Q: What does r2SCAN+rVV10 give for LiGaPo₂ (No. 122)?
A: The volume per atom is 32.4 Å^3/atom.

Task: estimate the DFT-r2SCAN result for Ti₂WAl intermetallic (No. 123).
Answer: volume per atom 16.1 Å^3/atom

Q: What does DFT-PBE give for W₆RhSn intermetallic (No. 200)?
A: The volume per atom is 16.3 Å^3/atom.

Task: estimate the PET-OMAD-S (machine-learned potential) result for ScNi₂Ga intermetallic (No. 225).
Answer: volume per atom 13.2 Å^3/atom
As measured, it has a volume of 13.67 Å³/atom (diffraction).

Q: What does DFT-r2SCAN give for YTeCl (No. 129)?
A: The volume per atom is 25.5 Å^3/atom.

Q: What does DFT (LDA) give for rock-salt CaTe (Fm-3m) (at 4 GPa)?
A: The volume per atom is 28.0 Å^3/atom.
As measured, CaTe (Fm-3m) at ambient pressure has a volume of 31.93 Å³/atom (diffraction).

Task: estimate the PET-OMAD-S (machine-learned potential) result for NiPt₃Al₄ intermetallic (No. 229).
Answer: volume per atom 13.8 Å^3/atom

Task: estimate the DFT-r2SCAN result for Ta₂N (tantalum nitride) (No. 162).
Answer: volume per atom 13.3 Å^3/atom

Task: estimate the optB88-vdW result for cristobalite-type BPO₄ (No. 82) (+3% (100) biaxial strain).
Answer: volume per atom 11.0 Å^3/atom
In experiments on unstrained BPO4 (I-4), the volume is 10.38 Å³/atom (diffraction).

Task: estimate the DFT-r2SCAN result for KRa₃F₆ (potassium radium fluoride) (No. 166).
Answer: volume per atom 25.7 Å^3/atom

Task: estimate the r2SCAN+rVV10 result for CsBrF₄ (No. 71).
Answer: volume per atom 18.7 Å^3/atom

Task: estimate the r2SCAN+D3 result for Lu₂SbHO₂ (No. 42).
Answer: volume per atom 15.5 Å^3/atom

Q: What does DFT-PBE give for KFeAuAs2 (I-4m2)?
A: The volume per atom is 23.2 Å^3/atom.

Task: estimate the DFT (LDA) result for cubic HgTe (No. 216).
Answer: volume per atom 33.9 Å^3/atom
As measured, HgTe (F-43m) has a volume of 33.85 Å³/atom (diffraction).

Q: What does DFT (LDA) give for B2 RuGa?
A: The volume per atom is 13.1 Å^3/atom.
As measured, it has a volume of 13.64 Å³/atom (diffraction).

Task: estimate the r2SCAN+rVV10 result for Cs₄ZrTe₃Se (No. 161).
Answer: volume per atom 45.8 Å^3/atom